## Hf0.975Si0.025O2 in P21/c, random alloy
r2SCAN results
mean Hf–O NN distance: 2.15 Å
mean Si–O NN distance: 2.04 Å

## CaYAgZn in P4mm
r2SCAN results
unscreened Drude plasma energy: 3.89 eV
lowest principal unscreened plasma frequency: 3.33 eV
ħω of the lowest plasmon: 11.52 eV
−Re(ε)/Im(ε) at a wavelength of 633 nm: 0.68
fraction of incident sunlight absorbed by an opaque specimen: 37 %
luminous transmittance T_lum for a 10 nm thin film: 47 %

## ZnMnSe2 in P3m1, no. 156
r2SCAN results
average spin moment per Mn atom including induced moments: 4.87 Bohr magnetons

## Cd3S2Te in Imm2, no. 44
TPSS results
calculated direct gap Eg,dir: 0.713 eV

## RbNdSi(CN2)4 in I-4, no. 82
r2SCAN shifted to the HSE06 gap results
remark: 4f levels left out
energy at which direct absorption first reaches 1 per micrometre: 5.55 eV
calculated energy difference ΔE (absorption onset minus band gap): 0.09 eV
energy at which direct absorption first reaches 10 per micrometre: 5.60 eV
direct absorption coefficient at 589 nm: 0.00 per μm
maximum theoretical PV efficiency for a 0.5-micrometer-thick absorber (direct absorption only): 0.0 %

## 2D heterostructure MoS2/PtO2
r2SCAN+rVV10 results
binding energy between the layers: 18.0 meV Å⁻²
interfacial distance: 2.99 Å
interface dipole (ID): -0.0824 eV

## La2MnO5 in P2_1/c, no. 14
HSE06 results
largest sphere-integrated Mn moment magnitude: 2.56 Bohr magnetons

## Rb2Co2O3 in Pnma, no. 62
r2SCAN+U results
hole effective mass along [010]: 2.5 m0
hole eff. mass (c direction): 3.9 m0

## La2CoPtGe4 in Amm2, no. 38
r2SCAN results
Vzz at the Co nucleus: -1.59 ×10²¹ V/m²
magnitude of e²qQ/h at the Co site: 16.1 MHz
highest Co NQR frequency: 3.44 MHz

## Nd2Ir3Ge5 in Ibam, no. 72
r2SCAN results
average Nd Bader charge: 1.63 e
average Ir Bader charge: -1.16 e
average Ge Bader charge: 0.05 e

## Sc3Zn2Ga in P4/mmm, no. 123
r2SCAN results
Re(ε) at 633 nm: 0.48
imaginary relative permittivity (2nk) at 633 nm: 23

## Cd4Te3S in Pmn21, F on S's site
r2SCAN+rVV10 with HSE06 band edges results
(+1/-1) transition level above the valence band: 1.22 eV
(+1/-1) transition level below the conduction band: 0.42 eV

## Ba3RhO6 in C2/m, no. 12
r2SCAN results
effective electron mass along a*: 0.86 m0
electron effective mass along c: 1.6 m0
electron effective mass along b: 1.8 m0

## Cu3Mn3S8 in R-3m, no. 166
HSE06 results
calculated bandgap Eg for a single spin orientation: 1.51 eV

## EuUTe4 in Imm2, no. 44
r2SCAN+rVV10 results
calculated band gap with SOC: 0.00 eV

## schmitterite (uranyl tellurite)
r2SCAN+rVV10 results
energy above the convex hull: 0.0 meV/atom
E_coh per atom: 5.63 eV per atom
density: 7.13 g cm⁻³
spin-orbit-corrected formation energy per atom: -2.389 eV per atom
lab value: density 6.878 g/cm³ (schmitterite), formation enthalpy -1605 kJ/mol (298.15 K, National Bureau of Standards evaluation of thermochemical measurements)